First-principles data

formula, space group, case, functional, result, experimental value
SrMgPd, P4/nmm, "wavelength: 800, thickness: 10", DFT-PBEsol, minimum ħω_p over polarizations 2.86 eV; second-largest principal plasma energy ħω_p as a fraction of the largest 1; spectral reflectance at 800 nm 75 %; plasmonic FOM (−Re ε/Im ε) at 800 nm 1.01; perceptual lightness L* 82; a* 6, -
CaPdAl2, Cmcm, -, DFT-r2SCAN, net magnetization 0.00 μ_B/atom, -
Ta2Mo2O11, R-3m, -, r2SCAN+D4, E_f -2.58 eV atom⁻¹, -
In2AlAs3, I-4m2, -, r2SCAN+rVV10, E_f -0.43 eV atom⁻¹, -
rutile RuO2, -, +2% isotropic strain within the (001) plane, GFN1-xTB (tight binding), energy relative to the unstrained structure 8.209 meV atom⁻¹; average in-plane stress (tensile positive) 5.269 GPa, -
theta-Al2O3, -, -, PET-OMAD-S+D3(BJ) (machine-learned potential), average volume per atom 9.3 Å³/atom, volume = 9.37 Å³/atom (diffraction)
α-GeTe, R3m, +1.2% biaxial strain in the (0001) plane, PET-OMAD-S (machine-learned potential), energy relative to the unstrained structure 1.705 meV atom⁻¹; average in-plane stress (tensile positive) 0.858 GPa, -
HgZn3S4, Cm, "(0 1 0) facet, t_film = 3.9 Å", SevenNet-0 (machine-learned potential), surface energy γ 0.22 J m⁻², -
CsSrYCl6, P312, -, DFT-PBE, average volume per atom 39.5 Å³/atom, -
NaScCr2O8, I-4m2, -, DFT-r2SCAN, Fröhlich coupling constant for electrons 2.85; electron Fröhlich polaron binding energy E_pol 171.4 meV; hole Fröhlich coupling constant α 6.61; average LO phonon energy 58 meV; high-frequency dielectric constant ε∞ used in the polaron model 4.14; zero-frequency permittivity ε(0) used in polaron modelling 14.5, -
NaBaSb, P-62m, -, DFT-r2SCAN, mass per unit volume 4.39 g/cc; decomposition energy ΔEd (compound minus competing phases) -78 meV atom⁻¹; atomization energy per atom 2.96 eV atom⁻¹, -
PdGa2S4, Imma, -, r2SCAN+rVV10, average volume per atom 18.7 Å³/atom, -
LaNi2GaSi, I4mm, -, DFT-r2SCAN, mass per unit volume 6.91 g/cc; atomization energy per atom 4.82 eV atom⁻¹; total DOS at the Fermi energy 0.82 per eV per atom, -
CeZnAsN, P4/nmm, -, DFT-r2SCAN, net magnetization 0.00 μ_B/atom, -
tetragonal TlInTe2, I4/mcm, -, r2SCAN+rVV10, mass per unit volume 7.23 g/cc; decomposition energy ΔEd (compound minus competing phases) -82 meV atom⁻¹; atomization energy per atom 2.96 eV atom⁻¹, -
3R-WS2, -, "freestanding sheet, 2 ML", PET-OMat-S+D3(BJ) (machine-learned potential), energy of cleavage 0.54 J m⁻², -
HgZn2S3, P3m1, -, AM05, bulk modulus 65 GPa, -
ScAl(OH)6, Pc, -, DD-r2SCANH, calculated Eg 9.03 eV, -
VMoO5(OH), P1, -, an optimally tuned hybrid (PBE-based), tuned SR EXX fraction 28.8 %; spread Ω of the Wannier function used in the optimal tuning 0.92 Å², -
SrHf3Sn5, P6/mmm, -, DFT-r2SCAN, net magnetization 0.00 μ_B/atom, -
Dy3Hg2TlSn2, Cmcm, -, "a learned potential, quasi-harmonic to first order, on a structure that the potential relaxed and DFT didn't", "MLIP-predicted CLTE at room temperature, averaged over the three axes 15.6 ppm/K; average linear CTE (300–1000 K, MLIP) 15.7 ppm/K; Grüneisen parameter γ at room temperature (MLIP) 1.90; αV KT (300 K, ML potential) 3.13 MPa/K; αa(300 K) from a machine-learned interatomic potential 17.3 ppm/K; b-axis CTE at room temperature (ML potential) 17.4 ppm/K", -
rock-salt CaTe, Fm-3m, "(110) surface, 11.1 Å film", DFT-HSE06, calculated minimum direct band gap 2.093 eV, -
K3Ta3O6(BO3)2, P-62m, -, DFT-r2SCAN, net magnetization 0.00 μ_B/atom, -
D022 TiAl3, I4/mmm, +1% uniaxial strain along [110], DFT-PBEsol, avg. transverse strain εT -0.106 %, -
AgPO3, P4122, -, DFT-PBE, calculated minimum direct band gap 3.31 eV, -
scheelite-type PbMoO4, -, -, r2SCAN+rVV10, minimum optical phonon frequency at q = 0 66 cm-1; ω_max(Γ) with LO–TO splitting 895 cm-1; mean infrared-active phonon frequency 93 cm-1, -
RbSrPd4Tl2, C2/c, -, DFT-r2SCAN, E_f -0.34 eV atom⁻¹, -
HfNI, Cmcm, -, DFT-HSE06, calculated minimum direct band gap 2.66 eV, -
SrTe, P63/mmc, -, DFT-r2SCAN, calculated Kane energy at the minimum direct band gap 0.31 eV, -
U3IrPt2Sn3, P-6, -, DFT-PBE, mass per unit volume 13.88 g/cc; decomposition energy ΔEd (compound minus competing phases) 23 meV atom⁻¹; atomization energy per atom 5.67 eV atom⁻¹; total DOS at the Fermi energy 1.84 per eV per atom, -
Gd2Y3P4, R-3m, -, DFT-r2SCAN, mass per unit volume 5.18 g/cc; decomposition energy ΔEd (compound minus competing phases) 23 meV atom⁻¹; atomization energy per atom 5.39 eV atom⁻¹; total DOS at the Fermi energy 0.35 per eV per atom, -
Bi2Br3Cl3, P-31m, -, DFT-HSE06, calculated Eg 3.65 eV, -